r²SCAN run on HfTiFe2 (P4/mmm, No. 123) finished: shear modulus G = 106 GPa, tensile modulus = 268 GPa, transverse contraction ratio = 0.27, theoretical density = 10 g/cm³, bulk modulus = 191 GPa, universal anisotropy index (5G_V/GR + KV/KR − 6) = 0.38
r²SCAN run on La2MgZnSe5 (Cmc21, No. 36), (010) face, Se termination above Mg finished: specific surface energy = 0.44 J/m2
r2SCAN+U run on InUI6 (R-3, No. 148) finished: abs(m_spin) on U (SOC) = 2.67 Bohr magnetons
r²SCAN run on HfCu4Zn4 (I4/mmm, No. 139), Zn-site In (InZn), 1 in 12 finished: substitution energy E_sub = 0.38 eV
r²SCAN run on Sc5Ni2Te (I4/mcm, No. 140) finished: spectral width of the indefinite-permittivity range = 0.00 eV, average interband dielectric loss factor ε″ over the 800–2500 nm band = 41
r2SCAN+U run on Sr2ZrWO6 (P-1, No. 2) finished: bandgap pressure coefficient αP = -2.3 meV/GPa, calculated band-gap deformation potential dE_g/d ln V = 0.38 eV, calculated volume deformation potential of the minimum direct band gap = -0.46 eV, volume dependence of the magnetic moment, ∂ln m/∂ln V = 0.28, bulk modulus = 165 GPa
r²SCAN run on MoCr4Ir (F-43m, No. 216) finished: 4d orbital population per Mo atom (occupied states) = 5.2, band center ε_4d − EF of occupied Mo states = -2.48 eV, 3d orbital population per Cr atom (occupied states) = 5.1, band center ε_3d − EF of occupied Cr states = -2.30 eV, 5d orbital population per Ir atom (occupied states) = 7.8, band center ε_5d − EF of occupied Ir states = -3.50 eV
r²SCAN run on Cu3PO4 (P-3m1) finished: bandgap pressure coefficient αP = -37.3 meV/GPa, calculated band-gap deformation potential dE_g/d ln V = 2.09 eV, calculated volume deformation potential of the minimum direct band gap = 1.59 eV, bulk modulus = 56.2 GPa
HSE run on UO2Br (Cmcm) finished: optical dielectric constant = 4.62, refr. index = 2.15, refractive index anisotropy (Δn) = 0.148, reflectivity below the band gap = 0.133, optical polarizability = 10.8 Å³ per formula unit
r2SCAN+rVV10 run on orthorhombic Zn2PN3(100) on top of hexagonal ZnO(10-10) finished: ideal work of separation (W_sep) = 1.42 J/m2, shortest interatomic distance across the interface = 1.98 Å, interfacial dipole = -0.602 eV
r2SCAN+D3 run on WCl6 (R-3) finished: calculated lowest direct bandgap = 1.95 eV
r²SCAN run on CeCoOSe2 (C2/m, No. 12) finished: volume per atom = 17.5 Å³/atom
r²SCAN run on TiMnFe4 (P-3m1, No. 164), (11-21) face finished: electron work function = 3.88 eV
r2SCAN with HSE06 band edges run on GaO (P41212, No. 92), H in an interstitial position (H_i), in the growth that favours it most finished: formation energy (charge +1, Fermi level at VBM) = -0.71 eV, formation energy (charge -1, Fermi level at VBM) = 4.79 eV
r²SCAN run on ZrRh6Ge4 (P-6m2, No. 187) finished: shear modulus G = 76.9 GPa, tensile modulus = 206 GPa, transverse contraction ratio = 0.34, theoretical density = 10 g/cm³, bulk modulus = 210 GPa, universal anisotropy index (5G_V/GR + KV/KR − 6) = 0.21
r²SCAN run on C14 Laves phase NbFe2, (10-11) face, half a plane of Nb termination above 2 Fe finished: electron work function = 4.11 eV
PBE0 run on α-Al2O3 (R-3c), F on O's site next to Ge on Al's site (remark: some electrons of F_O–Ge_Al(-3) may be the host's own; some electrons of F_O–Ge_Al(-4) may be the host's own) finished: (−3/−4) thermodynamic transition level above the valence band edge = 7.80 eV
r²SCAN run on NaAlSiO4 (Pca21, No. 29) finished: E_hull = 0.0 meV atom⁻¹, cohesive energy per atom = 5.93 eV/atom, theoretical density = 2.55 g/cm³; vs observed: NaAlSiO4 (low carnegieite, triclinic): density = 2.51 g/cm³ (293 K)
r²SCAN run on Sc4Cu3Ag (P4/mmm, No. 123), (101) face, Cu termination above Cu finished: electron work function = 4.00 eV
HSE run on CaPtGa2 (Cmcm, No. 63), (001) face, 3.5 Å film finished: mean density of states in a window of roughly ±0.2 eV centred on EF = 0.366 states/eV per atom
r²SCAN run on Nd2O2S (P-3m1, No. 164), at 300 K finished: κph = 14 W/m-K, isotope-pure lattice thermal conductivity (LTC) = 14 W/m-K, lattice thermal conductivity at a grain size of 100 nm = 7.6 W/m-K, lattice thermal diffusivity = 7.3 mm²/s, heat capacity at constant volume (Cv) = 1.92 MJ/(m³ K), Cv-weighted anharmonic phonon linewidth as % of frequency = 1.2
HSE06+D3 run on pyrochlore Sn2Ta2O7 finished: calculated lowest direct bandgap = 2.44 eV
r²SCAN run on Hg2Al2S5 (C2) finished: magnetic moment = 0.00 μB per atom
r2SCAN+rVV10 run on melt-quenched amorphous Se48Te34Ge18 (remark: a learned potential made the glass) finished: site-averaged Ge Born charge = 2.47 e, site-averaged Se Born charge = -1.16 e, site-averaged Te Born charge = 0.35 e
DFT-LDA run on B2 PdCu (Pm-3m, No. 221) finished: volume per atom = 12.6 Å³/atom; vs observed: volume = 13.34 Å³/atom (diffraction)
r²SCAN run on MoFe2Ge3 (Pmc21) finished: 4d orbital population per Mo atom (occupied states) = 5.5, band center ε_4d − EF of occupied Mo states = -2.47 eV, 3d orbital population per Fe atom (occupied states) = 6.8, band center ε_3d − EF of occupied Fe states = -2.70 eV, 4s orbital population per Ge atom (occupied states) = 1.4, band center ε_4s − EF of occupied Ge states = -9.02 eV
DFT-LDA run on COS (R3m), at 4 GPa finished: volume per atom = 14.7 Å³/atom
r2SCAN with HSE06 band edges run on cubic Ca2Ge, Ge-site B (BGe), in the growth that favours it most finished: formation energy (charge +3, Fermi level at VBM) = 2.51 eV, formation energy (charge +2, Fermi level at VBM) = 2.39 eV, formation energy (charge +1, Fermi level at VBM) = 1.58 eV, formation energy (charge 0, Fermi level at VBM) = 2.04 eV, formation energy (charge -1, Fermi level at VBM) = 2.97 eV
r²SCAN run on HfNbZn6 (P4/mmm, No. 123) finished: reflectance trough wavelength = 540 nm, R at the reflectance dip = 39 %
r²SCAN run on KLi4Pd3F12 (Im-3, No. 204) finished: one-dimensional rms displacement of K atoms at 298 K = 0.105 Å, one-dimensional rms displacement of Li atoms at 298 K = 0.123 Å, one-dimensional rms displacement of Pd atoms at 298 K = 0.082 Å, one-dimensional rms displacement of F atoms at 298 K = 0.106 Å
r²SCAN run on Ca2RuCu3Ge4 (P-4m2, No. 115) finished: plasma energy ħω_p = 4.67 eV, root-mean-square Fermi velocity = 5.42 ×10⁵ m/s, bulk resistivity × electron mean free path = 13.7 ×10⁻¹⁶ Ω m², min. plasma freq. = 2.44 eV, ħω_p (max) = 5.45 eV, resistivity scaling figure of merit ρλ for the best axis = 10.1 ×10⁻¹⁶ Ω m²
HSE06+D3 run on MoSSe (Pmmn), sheet, 4 layers finished: energy of cleavage = 0.37 J/m2